| Crystal | Symmetry | Case | experiment | Functional | Result |
|---|---|---|---|---|---|
| GaAlSb2 | P-4m2 | - | - | DFT-PBEsol | unit cell dimension a 4.346 angstrom; lattice constant c 6.133 angstrom; mass density 4.877 g/cm³; average nearest-neighbor distance ⟨d<sub>NN</sub>⟩ 2.656 angstrom; shortest Ga–neighbor distance in the first coordination shell 2.653 angstrom; longest Ga–neighbour distance in the first coordination sphere 2.653 angstrom |
| δ′-niobium nitride | - | - | a = 2.968, c = 5.535 Å (δ', anti-NiAs type, nominal formula, NbNx); NbN (δ, cubic, Fm-3m): density = 8.3 g/cm³ | DFT-PBEsol | unit cell dimension a 2.958 angstrom; lattice constant c 5.504 angstrom; mass density 8.515 g/cm³; average nearest-neighbor distance ⟨d<sub>NN</sub>⟩ 2.193 angstrom |
| beta-cristobalite SiO2 | I-42d | +0.75% biaxial strain in the (001) plane | unstrained SiO2 (amorphous, fused quartz): density = 2200 kg/m³ (298 K); unstrained SiO2 (β-cristobalite, I-42d): a = 5.07, c = 7.17 Å | DFT (r2SCAN) | unit cell dimension a 5.002 angstrom; lattice constant c 7.306 angstrom; mass density 2.183 g/cm³; average nearest-neighbor distance ⟨d<sub>NN</sub>⟩ 1.613 angstrom; shortest Si–neighbor distance in the first coordination shell 1.613 angstrom; longest Si–neighbour distance in the first coordination sphere 1.613 angstrom |
| 2H-silicon carbide | P6<sub>3</sub>mc | -1.5% equibiaxial strain in (0001) | unstrained SiC (2H (wurtzite), P63mc): a = 3.08, c = 5.05 Å; unstrained SiC (2H wurtzite, P63mc): density = 3.2 g/cm³ (single crystal, X-ray density, X-ray diffraction) | DFT-PBEsol | unit cell dimension a 3.030 angstrom; lattice constant c 5.064 angstrom; mass density 3.308 g/cm³; average nearest-neighbor distance ⟨d<sub>NN</sub>⟩ 1.863 angstrom; shortest Si–neighbor distance in the first coordination shell 1.863 angstrom; longest Si–neighbour distance in the first coordination sphere 1.892 angstrom |
| NaCl-type yttrium monosulfide | - | - | a = 5.47 Å (NaCl type, at 1:1 composition, vacancies on both sublattices), density = 4.83 g/cm³ | DFT-PBEsol | unit cell dimension a 5.460 angstrom; mass density 4.936 g/cm³; average nearest-neighbor distance ⟨d<sub>NN</sub>⟩ 2.730 angstrom; shortest S–neighbor distance in the first coordination shell 2.730 angstrom; longest S–neighbour distance in the first coordination sphere 2.730 angstrom |
| tetragonal MgZnO<sub>2</sub> | P4/mmm | +2.4% equibiaxial strain in (001) | - | DFT-PBEsol | unit cell dimension a 3.074 angstrom; lattice constant c 4.154 angstrom; mass density 5.148 g/cm³; average nearest-neighbor distance ⟨d<sub>NN</sub>⟩ 2.077 angstrom; shortest Mg–neighbor distance in the first coordination shell 2.077 angstrom; longest Mg–neighbour distance in the first coordination sphere 2.174 angstrom |
| rhombohedral B<sub>2</sub>PSb | R3m | - | - | DFT-PBEsol | unit cell dimension a 3.452 angstrom; lattice constant c 17.00 angstrom; mass density 4.952 g/cm³; average nearest-neighbor distance ⟨d<sub>NN</sub>⟩ 2.026 angstrom; shortest P–neighbor distance in the first coordination shell 1.926 angstrom; longest P–neighbour distance in the first coordination sphere 2.081 angstrom |
| ε-zirconium dihydride | I4/mmm | - | a = 3.495, c = 4.463 Å (diffraction), density = 5.6 g/cm³ (298 K) | DFT-PBEsol | unit cell dimension a 3.522 angstrom; lattice constant c 4.312 angstrom; mass density 5.790 g/cm³; average nearest-neighbor distance ⟨d<sub>NN</sub>⟩ 2.065 angstrom |
| cubic sodium hexafluoroantimonate | Fm-3m | - | a = 8.184 Å (powder X-ray diffraction) | DFT (r2SCAN) | unit cell dimension a 8.274 angstrom; mass density 3.034 g/cm³; average nearest-neighbor distance ⟨d<sub>NN</sub>⟩ 1.936 angstrom; shortest F–neighbor distance in the first coordination shell 1.892 angstrom; longest F–neighbour distance in the first coordination sphere 1.892 angstrom |
| L12 PtAu<sub>3</sub> | - | - | - | DFT-PBEsol | unit cell dimension a 4.036 angstrom |
| rock-salt LaP | Fm-3m | at 4 GPa | LaP (Fm-3m) at ambient pressure: density = 5.22 g/cm³; LaP (rock-salt, Fm-3m) at ambient pressure: a = 6.01 Å | DFT-PBEsol | unit cell dimension a 5.884 angstrom; mass density 5.540 g/cm³; average nearest-neighbor distance ⟨d<sub>NN</sub>⟩ 2.942 angstrom; shortest P–neighbor distance in the first coordination shell 2.942 angstrom; longest P–neighbour distance in the first coordination sphere 2.942 angstrom; relative volume variation -4.594 % |
| rhombohedral GaBAs<sub>2</sub> | R3m | -0.75% equibiaxial strain in (0001) | - | DFT (r2SCAN) | unit cell dimension a 3.669 angstrom; lattice constant c 18.45 angstrom; mass density 5.338 g/cm³; average nearest-neighbor distance ⟨d<sub>NN</sub>⟩ 2.173 angstrom; shortest As–neighbor distance in the first coordination shell 2.069 angstrom; longest As–neighbour distance in the first coordination sphere 2.435 angstrom |